YRh2B2 (No. 139); r²SCAN; volumetric mass density 7.65 g/cc; crystal binding energy relative to isolated atoms 6.22 eV per atom; D(EF) 0.25 per eV per atom
LaAuAl (No. 109); GGA-PBE; E_form -0.7 eV per atom
Mn2CuCoGe2 (P-6m2); PET-OMat-S (machine-learned potential); volume per atom 13 Å^3/atom
Zr4W3 (No. 191); GGA-PBE; volumetric mass density 10.94 g/cc; formation energy with respect to competing phases 94 meV atom⁻¹; crystal binding energy relative to isolated atoms 7.14 eV per atom; D(EF) 0.96 per eV per atom
V3P (No. 223); GGA-PBE; magnetization M 0.0 μB per atom
CuZn2Ti2F14 (No. 4); r²SCAN+U; E_form -3.0 eV per atom
Li2ZrBr5Cl (Cc); r²SCAN; volumetric mass density 3.59 g/cc; formation energy with respect to competing phases 7 meV atom⁻¹; crystal binding energy relative to isolated atoms 3.62 eV per atom
Pb2CdTeO6 (P21/c); r²SCAN; magnetization M 0.0 μB per atom
calcium selenate (CaSeO4) (No. 88); optB86b-vdW; magnetization M 0.0 μB per atom
Bi2Si3O6(BO3)2 (No. 199); r²SCAN; magnetization M 0.0 μB per atom
ε-zirconium dihydride, P = 10 GPa; GGA-PBEsol; volumetric change -6.219 %
K4Na4Ni3Ga4 (No. 164); r²SCAN+rVV10; solar absorptance αs (flat surface) 30 %; localised surface plasmon Q factor (−ε1/ε2) for 555 nm light 1.28; R(555 nm) 61 %; visible light transmittance of a film 10 nm thick 70 %; difference in reflectivity between polarization directions at a wavelength of 555 nm 12 points; ωp,mid/ωp,max (principal values) 1
YPt2Ga2 (I4/mmm); r²SCAN; volumetric mass density 11.06 g/cc; formation energy with respect to competing phases 55 meV atom⁻¹; crystal binding energy relative to isolated atoms 5.23 eV per atom; D(EF) 0.50 per eV per atom
Cs2LuInBr6 (No. 14); r²SCAN+rVV10; volumetric mass density 4.50 g/cc; formation energy with respect to competing phases 26 meV atom⁻¹; crystal binding energy relative to isolated atoms 3.60 eV per atom
V4Mo2Ge3C3 (No. 187); r²SCAN; modulus of elasticity in shear 121 GPa; modulus of elasticity in tension 306 GPa
ScTa2O2N3 (No. 63); r²SCAN; volumetric mass density 7.71 g/cc; formation energy with respect to competing phases 15 meV atom⁻¹; crystal binding energy relative to isolated atoms 7.23 eV per atom
UGeAs (No. 129); r²SCAN; volumetric mass density 9.80 g/cc; crystal binding energy relative to isolated atoms 4.73 eV per atom; D(EF) 0.851 per eV per atom
Cs2Ac(N3)Te2 (No. 164); r²SCAN+rVV10; volumetric mass density 4.50 g/cc; formation energy with respect to competing phases 68 meV atom⁻¹; crystal binding energy relative to isolated atoms 4.08 eV per atom
Mg2Rh (No. 139), H_i; r²SCAN; binding energy for single-H insertion 0.30 eV; lattice volume expansion due to a single hydrogen interstitial 5.6 Å³; change in total cell magnetisation on addition of one hydrogen atom 0.00 Bohr magnetons
LiLu2CuSe4 (No. 166); r²SCAN; volumetric mass density 6.86 g/cc; formation energy with respect to competing phases 24 meV atom⁻¹; crystal binding energy relative to isolated atoms 4.64 eV per atom
KGaSnO4 (No. 26); r²SCAN; magnetization M 0.0 μB per atom
In2HfCl6 (No. 225); r²SCAN+rVV10; magnetization M 0.0 μB per atom
Y2MgSn2 (P4/mbm); r²SCAN; E_form -0.7 eV per atom
Fe2Mo2O10H3 (P-1); r²SCAN+U; volume per atom 12 Å^3/atom
Al2PAs (P-4m2); GGA-PBEsol; elastic tensor component C13 59.95 GPa; elastic tensor component C33 117.6 GPa; elastic tensor component C44 55.24 GPa; ν (Hill average) 0.272; Vickers hardness predicted by an empirical model 6.453 GPa; longitudinal sound velocity vl (polycrystalline) 6.666 km/s
indium(III) selenide (In2Se3) (No. 12), temperature: 300; Boltzmann equation in PET-MAD, on a structure that the potential relaxed and DFT didn't; ratio of coherences' conductivity κC to total lattice thermal conductivity at 300 K (Boltzmann equation, machine-learned force field) 14 %; Γ_4ph/Γ_total of heat-carrying modes (300 K, BTE, ML potential) 14 %; Λ50 at 300 K (phonon BTE, MLIP) 16.9 nm
KNiPS4 (P42/mnm), +1% biaxial strain in the (001) plane; TPSS (remark: doubtful); mh* (harmonic average over directions) 4.635 m_e
Lu2HfO5 (No. 2); r²SCAN; volume per atom 13 Å^3/atom
KMnO2 (No. 11); r²SCAN+U; E_form -2.0 eV per atom
ScNiSn (No. 186); r²SCAN; volume per atom 18 Å^3/atom; vs observed: ScNiSn (Pnma): volume 18.03 Å³/atom (diffraction)
rocksalt barium sulfide (No. 225), ε_biax = +1% in the (001) plane, all other strains zero; r²SCAN; computed band gap 2.6 eV; vs observed: unstrained BaS (Fm-3m): band gap 4.0 eV
InBO3 (Pnnm); r²SCAN; magnetization M 0.0 μB per atom